r²SCAN gives Ga4La2Ni5 (Fmmm) an ω_p of 3.19 eV, a root-mean-square Fermi velocity of 3.23 ×10⁵ m/s, an electrical resistivity times electron MFP of 16.7 ×10⁻¹⁶ Ω m², a lowest Drude plasma frequency of 2.75 eV, a plasma frequency along the direction where it is highest of 3.61 eV and a resistivity–mean free path product along the best axis of 14.2 ×10⁻¹⁶ Ω m².

r²SCAN gives Hf3Mg2Zn2 (Cmmm) a mass per unit volume of 8.40 g/cc.

r2SCAN+rVV10 gives the cubic Ni(100)/tetragonal TiGa3(001) interface a work of separation W_sep of 4.35 J m-2, a d_min (film–substrate) of 2.33 Å and a contact potential difference (CPD) of 0.816 eV.

r²SCAN gives BeNaSb (P63/mmc) (T/K = 600) a lattice thermal conductivity along the a axis of 3.9 W/mK, a LTC along the b-axis of 3.9 W/mK and a LTC along the c-axis of 0.64 W/mK.

r²SCAN predicts that Cr2NiRu (P4/mmm) has an interband ε_2 averaged over 800–2500 nm of 46.

HSE06 + SOC gives mobile holes (h⁺) in H6MgSr2 (P-3m1) a Seebeck coefficient α for a doping density of 1e+18/cm³ at 900 K of 726 μV K⁻¹, a Seebeck coefficient α for a doping density of 1e+19/cm³ at 900 K of 528 μV K⁻¹, a Seebeck coefficient α for a doping density of 1e+20/cm³ at 900 K of 330 μV K⁻¹ and a Seebeck coefficient α for a doping density of 1e+21/cm³ at 900 K of 139 μV K⁻¹.

r²SCAN gives GeIrMn3 (P213) an average net Bader charge per Mn atom of 0.56 e, an average net Bader charge per Ir atom of -1.58 e and an average net Bader charge per Ge atom of -0.11 e.

r²SCAN gives Ni12Sn3As (P4/mmm) a bulk modulus of 191 GPa.

r2SCAN+rVV10 gives the cubic CdS(100)/cubic BaSnO3(100) interface, coincidence cell 2 a work of separation W_sep of 1.32 J m-2, a d_min (film–substrate) of 2.31 Å and an interfacial dipole of 0.203 eV.

r²SCAN predicts that ordered Sc0.5Al0.5N (P4/mmm) has a lattice parameter along the a axis of 3.049 Å, a lattice constant c of 4.324 Å, a mass per unit volume of 4.127 g/cc, an avg. NN distance r_NN of 2.156 Å, a minimum distance from Sc to its nearest neighbors of 2.156 Å and a maximum first-shell bond length around scandium of 2.162 Å.

Boltzmann equation in r2SCAN+rVV10 predicts that Bi2S2Se (R-3m) (temperature: 300) has a mean κ_lat at T = 300 K obtained by solving the phonon Boltzmann equation with r2SCAN force constants of 2.41 W/mK, a lowest directional κ_L at 300 K (r2SCAN, phonon BTE) of 0.86 W/mK, a lattice thermal conductivity anisotropy ratio κ_max/κ_min at 300 K (BTE, r2SCAN) of 3.70, a r2SCAN Boltzmann-equation mean phonon linewidth relative to frequency at 300 K of 3.42 % and a relative coherence contribution to the lattice thermal conductivity at 300 K (BTE, r2SCAN) of 5.70 %. Experimentally, Bi2S2Se (Pnma) has a thermal conductivity of 0.72 W/(m K) (polycrystal, 98% dense, 295 K, less the electrons' part, laser flash).

r²SCAN predicts that AlH5Sr (Pbcm) has a hull distance of 8 meV atom⁻¹, a cohesive energy (E_coh) of 2.84 eV per atom and a mass per unit volume of 2.74 g/cc.